Simulation summary

crystal & symmetry & system & experiment & functional & remark & result \\
\hline
amorphous Hf56Zr39Ti5 oxide & - & - & - & r²SCAN+rVV10 & a learned potential made the glass & vibrational contribution to the entropy at 300 K 2.36 k_B per atom; vibrational zero-point energy 68.1 meV atom⁻¹ \\
Ti2CF2 MXene & - & freestanding sheet, 3L & - & PBEsol+DMFT & - & Sommerfeld coefficient γ 6.280 mJ/(mol K²) \\
Pt2Ni5 & C2/m & (001) surface, 5.7 Å film & - & PBEsol+DMFT & - & Sommerfeld coefficient γ 149.66 mJ/(mol K²) \\
triclinic Ti4V2Mo5 & #2 & - & - & r²SCAN & - & ΔE_hull 58 meV atom⁻¹; E_coh 5.17 eV/atom; electronic density of states at the Fermi level N(E_F) 1.00 per eV per atom; band-structure Sommerfeld coefficient γ_band 26.0 mJ/(mol K²); volumetric mass density 7.55 g/cc \\
tetragonal Sc2Co5CuB2 & #127 & - & - & r²SCAN & - & ΔE_hull 70 meV atom⁻¹; E_coh 5.10 eV/atom; electronic density of states at the Fermi level N(E_F) 0.46 per eV per atom; band-structure Sommerfeld coefficient γ_band 11.0 mJ/(mol K²); volumetric mass density 7.08 g/cc \\
hcp Mn & - & - & Mn (I-43m): linear thermal expansion coefficient 21.7 10⁻⁶/K (298 K), Grüneisen parameter 2.42 (expansion); Mn (complex bcc, I-43m): linear thermal expansion coefficient 22 10⁻⁶/K (293 K); Mn (complex cubic, I-43m): linear thermal expansion coefficient 23 10⁻⁶/K (293 to 313 K); Mn (α-Mn, I-43m): heat capacity 26.4 J/(mol K) (300 K) & PBEsol & - & lowest zone-center optical phonon frequency (negative if imaginary) 128.6 cm^-1; average linear CTE at 300 K 8.968 ppm/K; CTE perpendicular to c at 300 K 10.66 ppm/K; CTE ∥ c at 300 K 5.584 ppm/K; average Grüneisen parameter at 300 K 2.184; constant-pressure heat capacity (Cp) at 300 K 24.25 J/(mol K) \\
SmNiTl & P-62m & element: Ni & - & PBEsol, harmonic, at constant volume & - & PBEsol harmonic phonon heat capacity C_V at 298 K 73.2 J/(mol K) \\
tetragonal CaFe4Al8 & #139 & - & - & r²SCAN & - & S_vib(50 K) 9 J/(mol K); S_vib(100 K) 61 J/(mol K); S_vib(200 K) 195 J/(mol K); S_vib(298 K) 303 J/(mol K); S_vib(600 K) 515 J/(mol K); S_vib(1000 K) 677 J/(mol K) \\
tetragonal Ti8FeCu3 & #123 & - & - & r²SCAN & - & ΔE_hull 18 meV atom⁻¹; E_coh 4.59 eV/atom; electronic density of states at the Fermi level N(E_F) 0.56 per eV per atom; band-structure Sommerfeld coefficient γ_band 15.8 mJ/(mol K²); volumetric mass density 5.83 g/cc \\
Ba2AgCuO4 & P4/mmm & - & - & PBEsol+DMFT & - & Sommerfeld coefficient γ 1.640 mJ/(mol K²) \\
Cu2Sb with 4 of 8 Sb atoms replaced by Sn & - & - & - & r²SCAN & - & relative volume of formation -9.01 %; enthalpy of formation 0.0129 eV/atom; energy relative to competing phases 0.030 eV/atom \\
Te66Ge18Se16 glass & - & - & - & r²SCAN+rVV10 & a learned potential made the glass & vibrational contribution to the entropy at 300 K 5.74 k_B per atom; vibrational zero-point energy 20.4 meV atom⁻¹ \\
monoclinic Sc2Pd4Zn3 & #12 & - & - & r²SCAN & - & ΔE_hull 7 meV atom⁻¹; E_coh 3.94 eV/atom; electronic density of states at the Fermi level N(E_F) 0.35 per eV per atom; band-structure Sommerfeld coefficient γ_band 7.47 mJ/(mol K²); volumetric mass density 8.48 g/cc \\
PmYbS3 & Cmcm & - & - & r²SCAN & - & ΔE_hull 21 meV atom⁻¹; electronic density of states at the Fermi level N(E_F) 0.15 per eV per atom; band-structure Sommerfeld coefficient γ_band 1.75 mJ/(mol K²); volumetric mass density 5.96 g/cc; total magnetic moment without the Pm 4f contribution 0.00 μB per formula unit; heat of formation with spin-orbit effects included -2.232 eV/atom \\
stannite Cu2HgSnSe4 & I-42m & - & - & r²SCAN, harmonic & - & upper edge divided by lower edge of the lowest-frequency gap in the r2SCAN phonon spectrum (set to 1 without a gap) 1.14; ZPVE (r²SCAN) 23.7 meV atom⁻¹; phonon entropy at 298 K calculated with r2SCAN 335.2 J/(mol K) \\
Hf2ZrNiPd3As4 & Pm & - & - & r²SCAN & - & ΔE_hull 20 meV atom⁻¹; E_coh 5.11 eV/atom; electronic density of states at the Fermi level N(E_F) 0.09 per eV per atom; band-structure Sommerfeld coefficient γ_band 2.3 mJ/(mol K²); volumetric mass density 9.68 g/cc; heat of formation with spin-orbit effects included -0.846 eV/atom \\
orthorhombic GdTe3 & #63 & - & formation enthalpy -385.9 kJ/mol (298 K, EMF of concentration cells against a GdTe electrode) & r²SCAN+rVV10 & - & ΔE_hull 0.0 meV atom⁻¹; E_coh 4.04 eV/atom; electronic density of states at the Fermi level N(E_F) 0.20 per eV per atom; band-structure Sommerfeld coefficient γ_band 1.88 mJ/(mol K²); volumetric mass density 7.40 g/cc; heat of formation with spin-orbit effects included -1.086 eV/atom \\
cubic Ag2Zn2F7 & #227 & - & - & r²SCAN & - & ΔE_hull 11 meV atom⁻¹; E_coh 3.33 eV/atom; electronic density of states at the Fermi level N(E_F) 0.23 per eV per atom; band-structure Sommerfeld coefficient γ_band 6.1 mJ/(mol K²); volumetric mass density 5.71 g/cc \\
Zr2Ta2NbCo & C2/m & -1% uniaxial strain along [001] & - & PBEsol+DMFT & - & Sommerfeld coefficient γ 9.990 mJ/(mol K²) \\
triclinic AgNi2TeO6 & #1 & - & - & r²SCAN+U & - & S_vib(50 K) 12 J/(mol K); S_vib(100 K) 47 J/(mol K); S_vib(200 K) 127 J/(mol K); S_vib(298 K) 198 J/(mol K); S_vib(600 K) 349 J/(mol K); S_vib(1000 K) 471 J/(mol K) \\
IrNi5 & P-62m & +1.5% biaxial strain in the (0001) plane & - & PBEsol+DMFT & - & Sommerfeld coefficient γ 53.472 mJ/(mol K²) \\
rhombohedral TaV2C2 & #166 & -0.8% (11-20) biaxial strain & - & PBEsol+DMFT & - & Sommerfeld coefficient γ 7.295 mJ/(mol K²) \\
trigonal SrScGa2Al2 & #164 & - & - & r²SCAN & - & ΔE_hull 101 meV atom⁻¹; E_coh 3.58 eV/atom; electronic density of states at the Fermi level N(E_F) 0.52 per eV per atom; band-structure Sommerfeld coefficient γ_band 7.32 mJ/(mol K²); volumetric mass density 4.14 g/cc \\
Mg6Ag5Ge & P2/m & - & - & r²SCAN & - & ΔE_hull 50 meV atom⁻¹; E_coh 2.56 eV/atom; electronic density of states at the Fermi level N(E_F) 0.31 per eV per atom; band-structure Sommerfeld coefficient γ_band 8.8 mJ/(mol K²); volumetric mass density 5.77 g/cc \\
orthorhombic Ba4Mn3O10 & #64 & - & - & r²SCAN+U & - & average atomic volume at 300 K 14.24 Å³ per atom; mass density at 300 K 5.99 g/cc; static-lattice bulk modulus 110 GPa; bulk modulus at 0 K 107 GPa; bulk modulus at 300 K 104 GPa; isobaric heat capacity at 300 K 345 J/(mol K) \\
orthorhombic Ni2GeSi & #31 & - & - & a learned potential, quasi-harmonic to first order, at constant pressure, without any electrons' part, on a structure that the potential relaxed and DFT didn't & - & molar heat capacity C_p at 300 K using a machine-learning force field 91.2 J/(mol K) \\
LaP5O14 & P21/c & - & - & r²SCAN & - & isochoric heat capacity C_V at T = 50 K 60 J/(mol K); isochoric heat capacity C_V at T = 100 K 134 J/(mol K); isochoric heat capacity C_V at T = 200 K 240 J/(mol K); isochoric heat capacity C_V at T = 298 K 310 J/(mol K); isochoric heat capacity C_V at T = 600 K 418 J/(mol K); isochoric heat capacity C_V at T = 1000 K 464 J/(mol K) \\
monoclinic Ca2P2Se6 & #14 & - & - & r²SCAN & - & isochoric heat capacity C_V at T = 50 K 88 J/(mol K); isochoric heat capacity C_V at T = 100 K 158 J/(mol K); isochoric heat capacity C_V at T = 200 K 209 J/(mol K); isochoric heat capacity C_V at T = 298 K 228 J/(mol K); isochoric heat capacity C_V at T = 600 K 243 J/(mol K); isochoric heat capacity C_V at T = 1000 K 247 J/(mol K) \\
tetragonal HfTi2Bi & #123 & - & - & r²SCAN & - & ΔE_hull 49 meV atom⁻¹; E_coh 4.64 eV/atom; electronic density of states at the Fermi level N(E_F) 0.82 per eV per atom; band-structure Sommerfeld coefficient γ_band 7.72 mJ/(mol K²); volumetric mass density 9.91 g/cc; heat of formation with spin-orbit effects included -0.112 eV/atom \\
monoclinic BaAs3 & #12 & - & - & r²SCAN+rVV10 & - & ΔE_hull 0.0 meV atom⁻¹; E_coh 3.65 eV/atom; electronic density of states at the Fermi level N(E_F) 0.06 per eV per atom; band-structure Sommerfeld coefficient γ_band 0.56 mJ/(mol K²); volumetric mass density 5.48 g/cc \\
galena (PbS) & - & - & bulk modulus 52.9 GPa, heat capacity 49.6 J/(mol K) (galena, 273 K) & r²SCAN+rVV10 & - & static-lattice bulk modulus 61 GPa; bulk modulus at 0 K 60 GPa; bulk modulus at 300 K 56 GPa; isobaric heat capacity at 300 K 50.8 J/(mol K); mass-specific heat capacity at 300 K 0.212 J g⁻¹ K⁻¹ \\
tetragonal Ni5GeB2 & #140 & - & - & r²SCAN & - & ΔE_hull 50 meV atom⁻¹; E_coh 5.19 eV/atom; electronic density of states at the Fermi level N(E_F) 0.47 per eV per atom; band-structure Sommerfeld coefficient γ_band 8.88 mJ/(mol K²); volumetric mass density 8.29 g/cc \\